{"formula": "amorphous HfO₂ with a crystalline NiTc metal gate, interfacial oxygen 4.5 nm⁻²", "xc": "r²SCAN with HSE06 band edges", "remark": "a learned potential made the glass; doubtful", "hole barrier [eV]": 3.197}
{"formula": "La₃ScSe₈Y₃", "sg": "No. 166", "xc": "r²SCAN+rVV10", "unscreened plasma energy of free electrons [eV]": 3.60, "lowest plasmon [eV]": 11.47, "sunlight absorbed by an opaque piece [%]": 54, "daylight through a 10 nm film [%]": 77, "width of hyperbolic range [eV]": 0.00, "mean interband ε2 from 800 to 2500 nm": 5.6}
{"formula": "Pt(111) on InTaO4(010) (wolframite structure)", "xc": "r²SCAN+rVV10", "remark": "this method failed a lab check: a work of adhesion's change between two substrates", "work of separation [J/m²]": 1.49, "work of adhesion (at most twice the metal's surface energy) [J/m²]": 1.49, "contact angle [degrees]": 107}
{"formula": "TiTe₂ (titanium ditelluride)", "sg": "No. 166", "xc": "r2SCAN", "plasma energy (a) [eV]": 3.0, "plasma energy (c) [eV]": 0.60}
{"formula": "CsCl-type CaPd", "xc": "r2SCAN", "nearest neighbours (Ca–Pd) [Å]": 3.03}
{"formula": "La2CuAsS5", "sg": "Cmc21", "xc": "r2SCAN", "elastic constant (C11) [GPa]": 130, "elastic constant (C12) [GPa]": 57.1, "elastic constant (C13) [GPa]": 53.3, "elastic constant (C22) [GPa]": 86.4, "elastic constant (C23) [GPa]": 36.2, "elastic constant (C33) [GPa]": 103}
{"formula": "hexagonal ReB2", "sg": "P63/mmc", "xc": "r2SCAN", "daylight through a 10 nm film [%]": 27, "width of hyperbolic range [eV]": 0.28, "mean interband ε2 from 800 to 2500 nm": 1.0}
{"formula": "Al₄Fe₅W", "sg": "No. 123", "xc": "PBEsol", "net moment [μB/atom]": 0.14}
{"formula": "weberite-type O₇TaY₃", "sg": "No. 20", "case": "oxygen monovacancy, site 8c at 0.18 0.37 0.54", "xc": "r²SCAN with HSE06 band edges", "remark": "further charges may be stable", "unpaired electrons (charge +2)": 0.00, "unpaired electrons (charge -1)": 1, "unpaired electrons (charge -2)": 0.00}
{"formula": "tetragonal CuInS₂(110)/cubic AlP(110) heterostructure", "xc": "r²SCAN+rVV10", "valence offset (film less substrate) [eV]": 0.70}
{"formula": "monoclinic LiVO3", "sg": "C2/c", "xc": "HSE06", "calculated band gap [eV]": 4.65, "experimental value": "band gap = 3.1 eV (powder, 295 K, diffuse reflectance)"}
{"formula": "Ca₂InIr₂Sn₃", "sg": "No. 8", "case": "(010) slab, 4.3 Å film", "xc": "HSE06", "calculated band gap [eV]": 0.00}
{"formula": "CrH₆LiRb₂", "sg": "No. 164", "xc": "MS2", "volume [Å³/atom]": 15.2}
{"formula": "Y3InIr4O14", "sg": "R-3m", "xc": "r2SCAN", "energy of formation [eV/atom]": -2.06}
{"formula": "CuMoRuW", "sg": "No. 25", "xc": "PBEsol", "phonon-limited resistivity at 300 K [μΩ cm]": 28.2}
{"formula": "C₅H₅BO₄", "sg": "No. 14", "case": "+1.2% biaxial strain in the (001) plane", "xc": "vdW-DF", "hole mass (harmonic mean over directions) [m_e]": 2.722}
{"formula": "Pd₆ScTe", "sg": "No. 123", "xc": "r2SCAN", "states at Fermi level with spin-orbit coupling [per eV per atom]": 0.50}
{"formula": "L21 GaNi₂Ti", "case": "neutral nickel monovacancy, Ni-rich", "xc": "r2SCAN", "unrelaxed formation energy [eV]": 0.95, "change of net moment [μB]": 0.0}
{"formula": "periclase (magnesium oxide)", "case": "boron–gallium defect pair (B_Mg–Ga_Mg)", "xc": "r2SCAN", "remark": "B_Mg–Ga_Mg(-3) has rearranged away from the named sites; the host may rearrange around B_Mg–Ga_Mg(-3); some electrons of B_Mg–Ga_Mg(-3) may be the host's own; some electrons of B_Mg(-2) may be the host's own", "binding energy (positive if they attract) (B_Mg(-2) + Ga_Mg(-1) → B_Mg–Ga_Mg(-3)) [eV]": 1.60}
{"formula": "BaMnO₆SrW", "sg": "No. 216", "xc": "HSE06", "calculated band gap [eV]": 3.03}
{"formula": "L12 Ir₃Ta", "xc": "r2SCAN", "root-mean-square Fermi velocity [10⁵ m/s]": 7.97, "plasma frequency along a [eV]": 5.45, "plasma frequency along b [eV]": 5.45, "plasma frequency along c [eV]": 5.45}
{"formula": "anti-bixbyite magnesium nitride", "xc": "r2SCAN", "band gap at 300 K in r2SCAN [eV]": 1.81, "experimental value": "band gap = 2.8 eV (anti-bixbyite)"}
{"formula": "Cs4Au3Tl", "sg": "Pmm2", "xc": "r2SCAN", "unscreened plasma energy of free electrons [eV]": 1.94, "least unscreened plasma energy over polarisations [eV]": 0.47, "lowest plasmon [eV]": 1.19, "width of clear window above plasmon [eV]": 0.00, "sunlight absorbed by an opaque piece [%]": 71, "daylight through a 10 nm film [%]": 57}
{"formula": "C₁₀H₁₃Cl₃CoN₄", "sg": "No. 9", "xc": "r²SCAN+rVV10", "magnetisation [T]": 0.10}